Formula & Space group & Case & Functional & Remark & Result & measured \\
\hline
orthorhombic Mg$_{2}$Ag$_{7}$ZnSb$_{2}$ (magnesium silver zinc antimonide) & Cmmm & - & DFT (r2SCAN) & - & electrons per atom (filled shells, Sb 5p) 4.4; band centre from the Fermi level (filled shells, Sb 5p) -2.93 eV & - \\
orthorhombic Ca$_{2}$CdSbP & Cmc2$_{1}$ & - & r2SCAN+rVV10 & - & electrons per atom (filled shells, Cd 4d) 10; band centre from the valence band top (filled shells, Cd 4d) -9.30 eV; electrons per atom (filled shells, Sb 5s) 1.8; band centre from the valence band top (filled shells, Sb 5s) -9.25 eV; electrons per atom (filled shells, Sb 5p) 4.8; band centre from the valence band top (filled shells, Sb 5p) -2.15 eV & - \\
NaLi3GeO4 & I41/a & - & DFT (r2SCAN) & - & volume 10.7 Å³ per atom & volume = 10.90 Å³/atom (293 K, diffraction) \\
half-Heusler LiZnAs & F$\bar{4}$3m & - & DFT (r2SCAN) & - & electron Frohlich coupling 0.214; electron polaron binding 7.1 meV; electron polaron mass 0.093 m_e; hole Frohlich coupling 0.438; hole polaron binding 15 meV; hole polaron mass 0.39 m_e & - \\
monoclinic Na$_{3}$Mn$_{2}$Cl$_{8}$ (sodium manganese chloride) & C2/m & - & r2SCAN+U+rVV10 & - & net moment 0.69 μB per atom & - \\
orthorhombic AgAlO$_{2}$ & - & (110) slab & DFT (r2SCAN) & may be polar & surface energy 1.17 J/m² & - \\
ZrPt9Ga2 & P4/mmm & - & DFT (r2SCAN) & - & permittivity at 633 nm (ε1) 15; permittivity at 633 nm (ε2) 31 & - \\
monoclinic Ag$_{2}$FeSiS$_{4}$ & Pc & at 300 K & DFT (r2SCAN) & - & lattice thermal conductivity within one 100 nm grain (a) 0.55 W/(m K); lattice thermal conductivity within one 100 nm grain (b) 0.45 W/(m K); lattice thermal conductivity within one 100 nm grain (c) 0.51 W/(m K) & - \\
tetragonal Nb$_{2}$MoGa$_{2}$ intermetallic & P4/mbm & - & DFT (r2SCAN) & - & resistivity times mean free path along worst axis 33.2 ×10⁻¹⁶ Ω m² & - \\
hexagonal TiNiGa intermetallic & P$\bar{6}$2m & - & PBEsol+DMFT at 600 K with a fixed double counting, paramagnetic & - & paramagnet's gap by DMFT 0.0 eV; mass enhancement by DMFT 1.31; electronic heat capacity coefficient γ by DMFT, per formula unit 7.3 mJ/(mol K²); largest instantaneous local moment along one axis by DMFT 1.63 μB; paramagnet's largest lasting local moment along one axis by DMFT 0.22 μB & - \\
monoclinic Sn$_{3}$VO$_{5}$ (tin vanadium oxide) & P2$_{1}$/c & - & r2SCAN+U+rVV10 & - & volume 15.6 Å³ per atom & - \\
cubic SrSe(100)/antifluorite Na$_{2}$Te(111) & - & - & r2SCAN+rVV10 & - & work of separation 0.46 J/m²; shortest distance across 2.82 Å; interface dipole 0.29 eV & - \\
orthorhombic ordered Hg$_{0.25}$Cd$_{0.75}$O & Pmn2$_{1}$ & - & DFT (r2SCAN) & - & reflectance (450 nm) 14 %; reflectance (550 nm) 15 %; reflectance (633 nm) 16 %; reflectance (650 nm) 16 % & - \\
Sn3CdS4 & Pm-3m & on the lattice of Sn3ZnS4 & LDA+SOC & - & computed band gap 0.00 eV & - \\
tetragonal SnZn$_{4}$Se$_{5}$ (tin zinc selenide) & I4/mmm & - & GAM & - & density of states within about 0.2 eV of the Fermi level 0.189 states/eV per atom & - \\
orthorhombic Ba$_{2}$SrCdS$_{4}$ (barium strontium cadmium sulfide) & Cmmm & - & DFT (PBEsol) & doubtful & hole mass (harmonic mean over directions) 0.523 m_e & - \\
pseudowollastonite-type SrSiO$_{3}$ & - & substitutional Li on the Sr site ($\mathrm{Li_{Sr}}$), site 8f at 0.09 0.24 0.5 & r2SCAN with HSE06 band edges & further charges may be stable & transition level above valence band (0/-1) 1.91 eV; transition level below conduction band (0/-1) 4.51 eV & - \\
triclinic Li$_{2}$W$_{2}$O$_{7}$ (lithium tungsten oxide) & P$\bar{1}$ & small electron polaron & DFT (r2SCAN) & - & trapping energy 0.77 eV; level below conduction band 1.84 eV; distortion energy 1.07 eV; hopping barrier 0.29 eV & - \\
TaNiGa2 & P4/mmm & - & DFT (r2SCAN) & - & bulk modulus 174 GPa & - \\
Cu(SO4)2 & C2/m & - & r2SCAN+rVV10 shifted to the HSE06 gap & - & onset of direct absorption at 10 per μm 0.70 eV; direct absorption at 589 nm 26 per μm; efficiency of an ideal solar cell 0.5 μm thick by direct absorption 23.4 % & - \\
tetragonal K$_{2}$MnCl$_{4}$Br$_{2}$ & I4/mmm & (101) slab, 5.7 Å film & PET-OMat-S (machine-learned potential) & - & surface energy 0.04 J/m² & - \\
tetragonal TaNi$_{5}$Cu$_{2}$ intermetallic & I4/mmm & - & DFT (r2SCAN) & - & volume 11.4 Å³ per atom & - \\
orthorhombic Tb$_{2}$Ru$_{3}$Si$_{5}$ (terbium ruthenium silicide) & Ibam & - & DFT (r2SCAN) & - & unscreened plasma energy of free electrons 1.69 eV; least unscreened plasma energy over polarisations 1.11 eV; lowest plasmon 19.03 eV; sunlight absorbed by an opaque piece 52 %; daylight through a 10 nm film 28 %; width of hyperbolic range 0.00 eV & - \\
CaO2 & Pna21 & - & AM05 & - & volume 12.4 Å³ per atom & - \\
monoclinic CaIn$_{2}$SnTe$_{4}$ (calcium indium tin telluride) & P2/m & - & r2SCAN+rVV10 & - & rms displacement at 298 K (Sn, a) 0.130 Å; rms displacement at 298 K (Sn, b) 0.123 Å; rms displacement at 298 K (Sn, c) 0.133 Å; rms displacement at 298 K (Te, a) 0.118 Å; rms displacement at 298 K (Te, b) 0.116 Å; rms displacement at 298 K (Te, c) 0.121 Å & - \\
monoclinic K$_{5}$ReO$_{6}$ (potassium rhenium oxide) & C2/m & - & hybrid DFT (HSE06) & - & computed least direct gap 3.84 eV; computed band gap with spin-orbit coupling 3.74 eV; computed least direct gap with spin-orbit coupling 3.74 eV & - \\
As$_{22}$Ge$_{39}$Te$_{39}$ glass & - & - & r2SCAN+rVV10 & a learned potential made the glass & harmonic heat capacity (100 K) 0.195 J/(g K); harmonic heat capacity (150 K) 0.227 J/(g K); harmonic heat capacity (200 K) 0.242 J/(g K); harmonic heat capacity (250 K) 0.249 J/(g K); harmonic heat capacity (300 K) 0.253 J/(g K); harmonic heat capacity (400 K) 0.258 J/(g K) & - \\
tetragonal YV$_{6}$W intermetallic & I4/mmm & - & DFT (r2SCAN) & - & density 7.63 g/cm³; energy above competing phases 341 meV/atom; cohesive energy 4.70 eV/atom; states at Fermi level 1.12 per eV per atom & - \\
triclinic C$_{15}$H$_{13}$Br$_{2}$MnN$_{3}$ & P$\bar{1}$ & - & r2SCAN+rVV10 & - & elastic constant (C24) 2.5 GPa; elastic constant (C25) 0.3 GPa; elastic constant (C26) -0.7 GPa; elastic constant (C34) -0.9 GPa; elastic constant (C35) 2.9 GPa; elastic constant (C36) -0.6 GPa & - \\
UH8C6O6 & P-1 & - & DFT (r2SCAN) & - & density 2.91 g/cm³; energy above competing phases 119 meV/atom; cohesive energy 5.14 eV/atom & - \\
Ruddlesden-Popper Sr2HfO4 & I4/mmm & - & DFT (r2SCAN) & - & bulk over shear modulus 1.72; longitudinal sound speed 6.03 km/s; transverse sound speed 3.45 km/s; mean sound speed 3.83 km/s; Debye temperature 460 K; minimum lattice thermal conductivity 1.2 W/(m K) & - \\
CaMg6MnO8 & P4/mmm & - & hybrid DFT (HSE06) & - & sizes of the largest moments within atomic spheres (Mn) 4.21 μB & - \\